Computed values

compound & space group & case & theory & result & measured \\
\hline
monolayer SnS/Ag (111) interface & - & - & r²SCAN+rVV10 & ideal work of separation (unrelaxed) 0.835 J m⁻²; interfacial spacing 2.70 Å; WF of the contact 4.46 eV; VL shift on addition of the two-dimensional layer -0.436 eV & - \\
PbCdSn2Sb4 & I-4 & -0.8% biaxial strain in the (001) plane & DFT-HSE06 & DOS within ~0.2 eV of E$_F$ 0.182 states/eV per atom; total energy per atom referenced to zero strain 0.535 meV/atom; mean in-plane stress (negative in compression) -0.282 GPa & - \\
Ag$_2$Zn$_5$ & R-3m, #166 & - & DFT-r2SCAN & imaginary part of the interband dielectric function at 0.5 eV 15; imaginary part of the interband dielectric function at 0.75 eV 20; imaginary part of the interband dielectric function at 1 eV 28; imaginary part of the interband dielectric function at 1.25 eV 38; imaginary part of the interband dielectric function at 1.5 eV 36; imaginary part of the interband dielectric function at 2 eV 22 & - \\
Ti$_6$Ga$_2$N & P4/mmm, #123 & neutral Ga on the Ti site (14-fold site), 36 atoms per supercell & DFT-HSE06 & DOS within ~0.4 eV of E$_F$ 0.692 states/eV per atom & - \\
Y4Sn2Sb & I-42d & - & DFT-r2SCAN & occupation n_4d per Y atom 2.0; centre of gravity of the occupied Y 4d states with respect to the Fermi energy -2.20 eV; occupation n_5s per Sn atom 1.4; centre of gravity of the occupied Sn 5s states with respect to the Fermi energy -7.54 eV; occupation n_5p per Sn atom 3.2; centre of gravity of the occupied Sn 5p states with respect to the Fermi energy -2.06 eV & - \\
PdAu$_3$Al$_4$ & Cc, #9 & - & PET-OMat-S (machine-learned potential) & mean atomic volume 17.1 Å3/atom & - \\
YAuSi & Pmmm & - & DFT-r2SCAN & calculated energy band gap 0.00 eV & - \\
Li$_6$Ho(BO$_3$)$_3$ & P2$_1$/c, #14 & Be replacing B, on the 4e position, fractional coordinates 0.41, 0.64, 0.34 & r²SCAN with HSE06 band edges & zero-phonon line for electron capture in charge state 0 5.32 eV; reorganization energy for electron capture by the q = 0 defect 1.50 eV; average phonon energy ⟨ħω⟩ for electron trapping at a defect of charge 0 79 meV; Huang–Rhys factor (lower bound) for electron capture in the 0 charge state 19.0; classical electron capture barrier for charge state 0 2.45 eV; luminescence band maximum for radiative capture of an electron by the defect with charge 0 3.83 eV & - \\
Ta$_2$Ir$_2$GaSb & I-42d, #122 & 300 K & DFT-r2SCAN & lattice thermal conductivity κ$_L$ 19 W/m·K; monoisotopic lattice thermal conductivity 19 W/m·K; κ$_{ph}$ with boundary scattering for 100 nm grains 10 W/m·K; thermal diffusivity due to phonons 9.2 mm²/s; C$_V$ 2.08 MJ/(m³ K); heat-capacity-weighted anharmonic phonon linewidth as a percentage of frequency 0.26 & - \\
K3BP2 & C2/c & - & r²SCAN+rVV10 and r²SCAN & centre of the most intense infrared absorption band 1134 1/cm; integrated molar absorption coefficient of the strongest IR band 1875 km/mol; total infrared absorption intensity 2573 km/mol; frequency of the highest polar LO mode 1179 1/cm & - \\
PtPd$_4$Cu$_3$ & Pmmm, #47 & - & DFT-PBEsol & Debye temperature from elastic constants 316.6 K & - \\
CsTaB$_2$O$_6$(010) surface & Pmn2$_1$, #31 & top layer O, then Cs and Ta, from the bulk band edges & DFT-HSE06 & E$_{vac}$ − E$_{VBM}$ 6.64 eV & - \\
RbNa2AuO2 & Pnnm & - & DFT-r2SCAN & RMS atomic displacement (Rb, a axis, 298 K) 0.130 Å; √⟨u_b²⟩ of Rb at 298 K 0.198 Å; 298 K rms displacement ⟨u_c²⟩^(1/2) of rubidium atoms 0.123 Å; RMS atomic displacement (Na, a axis, 298 K) 0.142 Å; √⟨u_b²⟩ of Na at 298 K 0.146 Å; 298 K rms displacement ⟨u_c²⟩^(1/2) of sodium atoms 0.123 Å & - \\
Ra$_2$HfTiO$_6$ & Fm-3m, #225 & start: HSE06, carriers: holes & G0W0 from HSE06, with spin-orbit coupling where it matters, averaged at 300 K, over all directions & avg. m$_h$* at the G0W0 level 1.37 m0 & - \\
CuNiCo$_4$S$_8$ & F-43m, #216 & - & DFT-r2SCAN & normalized volume derivative of the magnetic moment, (V/M)(dM/dV) 10.6; bulk modulus of elasticity 109 GPa & - \\
Rb$_2$TiSeS$_2$ & P-1, #2 & - & r²SCAN+rVV10 & VB1–VB2 splitting 0.04 eV & - \\
Zr$_6$VGa$_2$ & P-62m, #189 & - & DFT-PBEsol & softest optical mode frequency at q = 0 (negative if unstable) 78.43 1/cm & - \\
ulexite (NaCaB$_5$O$_6$(OH)$_6$·5H$_2$O) & - & - & BEEF-vdW & G$_{iso}$ 12.7 GPa; isotropic modulus of elasticity E 32.9 GPa; effective isotropic Poisson ratio 0.291; elastic constant C$_{11}$ 59.5 GPa; elastic constant C$_{12}$ 11.1 GPa; elastic constant C$_{13}$ 11.4 GPa & - \\
Sr$_4$ZnN & C2/m, #12 & - & r²SCAN+rVV10 & principal EFG component V$_{zz}$ at the Zn site -4.87 ×10²¹ V/m²; η of the EFG at Zn 0.27; modulus of the zinc nuclear quadrupole coupling e²Qq/h 14.4 MHz; highest pure quadrupole resonance frequency of zinc 4.25 MHz; principal EFG component V$_{zz}$ at the N site 0.86 ×10²¹ V/m²; η of the EFG at N 0.58 & - \\
Cs$_2$AgF$_4$ & Cmce, #64 & - & DFT-HSE06 & magnitude of the largest Ag magnetic moment within atomic spheres 0.61 μB & - \\
Pt$_7$Cu & Fm-3m, #225 & uniaxially strained by -2% along [111] & MEAM (force field) & mean atomic volume 14.7 Å3/atom & unstrained Pt7Cu (Fm-3m): volume 14.77 Å³/atom (diffraction) \\
WMn$_3$B$_4$ & Pm, #6 & - & DFT-r2SCAN & magnetic moment per atom 0.90 μ_B/atom & - \\
Rb$_6$Si$_2$O$_7$ & P2$_1$/c, #14 & hole carriers & HSE06+SOC & Seebeck coefficient at 600 K and a carrier concentration of 1e+18 cm⁻³ 739 uV/K; Seebeck coefficient at 600 K and a carrier concentration of 1e+19 cm⁻³ 541 uV/K; Seebeck coefficient at 600 K and a carrier concentration of 1e+20 cm⁻³ 343 uV/K; Seebeck coefficient at 600 K and a carrier concentration of 1e+21 cm⁻³ 146 uV/K & - \\
strontium polonide & Fm-3m, #225 & - & a thermal average over PBEsol's bands (fitted to HSE06's, with spin-orbit coupling) & hole conductivity effective mass (HSE06 bands) 0.397 m0 & - \\